When Cu19Ge16 (P1, triclinic) is calculated with r2SCAN, the cell volume per atom is 14.8 Å3/atom.

When TaGe2 (Fddd, orthorhombic) is calculated with PBEsol, the cell volume per atom is 15.9 Å3/atom. In the lab, TaGe2 (P6222) shows a volume of 15.79 Å³/atom (diffraction).

We ran MACE-MPA-0 (machine-learned potential) on ordered Hf0.5Ti0.5Au (P4mm, tetragonal) and found that its cell volume per atom is 18.1 Å3/atom.

When InAl2GaBAs5 (Cm, monoclinic) is calculated with HSE06, the cell volume per atom is 21.8 Å3/atom.

We ran LDA on Pd3Si (Pnma, orthorhombic) and found that its cell volume per atom is 13.8 Å3/atom.

When U3Si (Pm-3m) is calculated with r2SCAN, the cell volume per atom is 19.1 Å3/atom. Experimentally, U3Si (Pm-3m) has a volume of 20.52 Å³/atom (diffraction).

When Sc3SeS3 (I4132, cubic) is calculated with r2SCAN, the cell volume per atom is 21.1 Å3/atom.

We ran GFN1-xTB (tight binding) on GaAl2As3 (I-4m2, tetragonal) (ε_[001] = -2%, uniaxial) and found that its cell volume per atom is 22.3 Å3/atom.

We ran PBEsol on TlKIn2O2 (Cm, monoclinic) and found that its cell volume per atom is 21.8 Å3/atom.

When Cd3ZnS3Te (P3m1) (-1.5% biaxial strain in the (0001) plane) is calculated with PBEsol, the cell volume per atom is 24.9 Å3/atom.

We ran r2SCAN+rVV10 on Co2HfNb4Se12 (C2/m, monoclinic) and found that its cell volume per atom is 21.9 Å3/atom.

When MgTi4Co5 (R-3m, rhombohedral) is calculated with PBEsol, the cell volume per atom is 12.7 Å3/atom.

When ZnCdGe2P3As (P1, triclinic) is calculated with PBEsol, the cell volume per atom is 21.5 Å3/atom.

We ran LDA on MgZnInSn (P3m1, trigonal) and found that its cell volume per atom is 22.9 Å3/atom.

When NaLiCo2O4 (R-3m, rhombohedral) (1:1 superlattice) is calculated with r2SCAN, the cell volume per atom is 8.6 Å3/atom.

We ran r2SCAN on Cs2ThCl6 (Fm-3m, cubic) and found that its cell volume per atom is 35.0 Å3/atom. In the lab, Cs2ThCl6 (P-3m1) shows a volume of 33.68 Å³/atom (diffraction).

We ran r2SCAN+U on CaCuNiF6 (P42nm) and found that its cell volume per atom is 12.6 Å3/atom.

When trilayer nickelate La4Ni3O8 (P = 4 GPa) is calculated with r2SCAN, the cell volume per atom is 13.2 Å3/atom. Measurements on La4Ni3O8 (I4/mmm) at ambient pressure find a volume of 13.72 Å³/atom (diffraction).

When ordered Ga0.5Al0.5Se (I4/mcm, tetragonal) is calculated with r2SCAN, the cell volume per atom is 23.8 Å3/atom.

When TiIr4Ge3 (I4/mmm, tetragonal) is calculated with HSE06, the cell volume per atom is 14.4 Å3/atom.

We ran r2SCAN+rVV10 on Tl3LaSm2Te6 (C2/m) and found that its cell volume per atom is 35.8 Å3/atom.

When ReRu2Al3Ge2 (P4/mmm, tetragonal) is calculated with r2SCAN, the cell volume per atom is 13.9 Å3/atom.

When Sn3As2Se6 (P-3) is calculated with PBEsol, the cell volume per atom is 27.3 Å3/atom.

When AlGaPN (I-4m2, tetragonal) is calculated with r2SCAN, the cell volume per atom is 12.9 Å3/atom.